Crystal; Space group; Case; Theory; Remark; Result; measured
monoclinic Cu₂Al₂TeS₃; C2; zinc interstitial; r2SCAN, against HSE06's band edges; -; donor transition level below the conduction band minimum 1.30 eV; -
Ga2Te2Se; Cc; -; hybrid DFT (HSE06); -; calculated Eg^dir 2.05 eV; Ga2Te2Se (defect zincblende, vacancies without long-range order, F-43m): band gap = 1.27 eV (optical transmission and reflectance)
Fe6Zn2B; Fm-3m; -; DFT (r2SCAN); -; "nearest-neighbour bond length d(Fe–B) 1.98 Å; nearest-neighbour bond length d(Fe–Zn) 2.65 Å"; -
orthorhombic Y₂Co₂Sn; Cmmm; -; DFT (r2SCAN); -; "44 component of the elastic stiffness tensor in Voigt notation 47.4 GPa; 55 component of the elastic stiffness tensor in Voigt notation 42.4 GPa; 66 component of the elastic stiffness tensor in Voigt notation 57.8 GPa"; -
cubic Pd₃Pb; Pm3̄m; -; DFT (PBEsol); -; magnetic moment per atom 0.00 μ_B/atom; -
zinc-blende BP; -; +2% uniaxial strain along [110]; optPBE-vdW; -; calculated direct gap Eg,dir 3.233 eV; BP (F-43m): smallest direct gap = 4.25 eV (film, photo- and electroreflectance)
rhombohedral ZrTa(PO₄)₃; R3c; -; DFT (r2SCAN); signs depend on the cell's orientation; "piezoelectric stress coefficient e15 -0.01 C/m²; piezoelectric stress coefficient e22 0.04 C/m²; piezoelectric stress coefficient e31 0.11 C/m²; piezoelectric stress coefficient e33 0.02 C/m²"; -
Co4ZnIn3; P4/mmm; -; DFT (PBEsol); -; E_form 0.09 eV/atom; -
monoclinic In₃GaAl₄As₈; Pm; neutral antisite indium on the aluminum sublattice (site 2 of 4), 32-atom cell, from the pure elements; PET-OMat-S (machine-learned potential); -; formation enthalpy 0.52 eV; -
orthorhombic CaBiO₂(NO₃); Imm2; -; r2SCAN+rVV10; -; "2p orbital population per O atom (occupied states) 4.8; occupied O 2p band centre relative to the VBM -2.67 eV"; -
cubic TaRuCoZn; F4̄3m; -; PET-OMat-S (machine-learned potential); -; "Voigt–Reuss–Hill shear modulus 89.38 GPa; Young's modulus (Voigt–Reuss–Hill average) 234.9 GPa; single-crystal elastic constant C11 301.2 GPa; single-crystal elastic constant C12 165.5 GPa; single-crystal elastic constant C44 107.5 GPa; Poisson's ratio (Voigt–Reuss–Hill average) 0.314"; -
tetragonal AgSn₂; I4/mcm; -; DFT (r2SCAN); -; "ε2^inter(0.5 eV) 109; ε2^inter(0.75 eV) 106; ε2^inter(1 eV) 63; ε2^inter(1.25 eV) 39; ε2^inter(1.5 eV) 34; ε2^inter(2 eV) 25"; -
Kr; Fm-3m; at 8 GPa; DFT (r2SCAN); -; "strong-absorption onset (α = 10 μm⁻¹) 9.611 eV; reflectance R at λ = 589 nm 6.099 %; n(589 nm) 1.656; k (589 nm) 0.000; n(193 nm) 1.801; k (193 nm) 0.000"; Kr (solid, Fm-3m) at ambient pressure: refractive index = 1.367 (at 589 nm, 67 K)
orthorhombic Cu₂CdSnSe₂S₂; Fmm2; nitrogen incorporated on the sulfur sublattice, in the growth that favours it most; r2SCAN with HSE06 band edges; -; defect formation enthalpy with the Fermi energy at midgap 2.95 eV; -
tetragonal V₂Co₂Au; P4/mbm; -; DFT (r2SCAN); -; "3d orbital population per V atom (occupied states) 4.0; vanadium 3d band centre (filled states only, Fermi level at zero) -2.19 eV; 3d orbital population per Co atom (occupied states) 7.8; cobalt 3d band centre (filled states only, Fermi level at zero) -2.37 eV; 5d orbital population per Au atom (occupied states) 9.6; gold 5d band centre (filled states only, Fermi level at zero) -5.40 eV"; -
monoclinic C₁₁H₁₄O₃S₂; P2₁; -; r2SCAN+rVV10; -; "K/G 3.07; longitudinal elastic wave velocity (vl) 3.35 km/s; transverse sound velocity 1.60 km/s; mean acoustic wave velocity 1.79 km/s; Debye temperature θD 250 K; minimum lattice thermal conductivity κ_min 0.80 W/m·K"; -
hexagonal Pt₆Ga₅Sn; P6̄2m; -; DFT (PBEsol); -; V/N 17.2 Å³ per atom; -
Al0.375Ga0.625N/Al0.25Ga0.75N on Al0.875Ga0.125N(0001); -; -; HSE06+SOC; this method failed a lab check: barrier for holes; ΔEv (first layer relative to the second layer) -0.115 eV; -
cubic K₂CoF₆; Fm3̄m; -; r2SCAN+U; -; incompressibility 25 GPa; -
hexagonal PrHoH₂Br₄; P6̄m2; -; r2SCAN+rVV10 shifted to the HSE06 gap; 4f levels left out; "photon energy hν at the 1 per micron onset of direct absorption 4.42 eV; calculated absorption onset relative to the band gap 0.07 eV; photon energy hν at the 10 per micron onset of direct absorption 4.91 eV; coefficient of direct absorption for 589 nm light 0.00 per μm; η_max of an ideal 0.5 μm thick solar cell (direct transitions only) 0.0 %"; -
triclinic C₂H₆MnO₆P₂; P1̄; at 300 K; r2SCAN+rVV10; -; "ω at 50% κph accumulation 54 cm^-1; ω at 90% κph accumulation 133 cm^-1"; -
tetragonal Ti₂Au₃; P4/nmm; -; MACE-MPA-0 (machine-learned potential); -; lowest zone-center optical phonon frequency (negative if imaginary) 49.72 cm^-1; -
rhombohedral Hg₂NiPoO₆; R3̄; -; r2SCAN+U; -; "EFG Vzz (O) 11.1 ×10²¹ V/m²; O-site field-gradient asymmetry parameter 0.89; abs(CQ) for O 6.85 MHz; position of the highest-frequency peak in the oxygen NQR spectrum 1.85 MHz"; -
monoclinic Pb₇Bi₄Se₁₃; C2/m; -; BLYP; it relaxed far from the starting structure; "lattice parameter along the a axis 14.771 Å; cell parameter along the b axis 4.389 Å; c lattice constant 25.050 Å; unit cell parameter beta 97.14 °"; a = 13.991, b = 4.262, c = 23.432 Å (300 K, on the paper's own axes)
cubic Ag₃VTe₄; P4̄3m; +2% biaxial strain in the (110) plane, other dimensions held; HISS; -; "calculated direct gap Eg,dir 1.599 eV; strain energy per atom 3.340 meV/atom; half-trace of the in-plane stress tensor (compression negative) 0.745 GPa"; -
cubic Mg₃As₂; Ia3̄; -; DFT (r2SCAN); -; average ħω_LO 37 meV; -
trigonal La₂SeS₂; P3̄m1; -; r2SCAN and r2SCAN+rVV10; -; "ε∞ 6.39; ε0 − ε∞ 9.74; index of refraction 2.53; optical birefringence 0.030; normal-incidence reflectivity from ε∞ 0.187; electronic part of the polarisability (αel) 21.3 Å³ per formula unit"; -
orthorhombic ErMoB₄; Pbam; -; DFT (r2SCAN); 4f levels left out; "distance to the convex hull 0.0 meV/atom; D_calc 8.15 g/cm^3"; -
SrBr2; Pbca; (100) surface; DFT (r2SCAN); -; surface formation energy 0.29 J/m²; -
orthorhombic FePd₃Pt₂; Cmmm; -; DFT (PBEsol); -; "electron-phonon coupling strength in the minority spin channel 0.33; minority-spin transport electron-phonon coupling constant 0.36"; -
rhombohedral MgTiN₂; R3̄m; -; DFT (r2SCAN); -; incompressibility 218 GPa; -
rhombohedral Cd₄ZnS₅; R3m; -; r2SCAN+SOC; -; "intrinsic a-axis conductivity per unit relaxation time (σa/τ) at T = 900 K 0.00030 ×10¹⁸ per Ω m s; σc/τ (undoped, 900 K) 0.00028 ×10¹⁸ per Ω m s"; -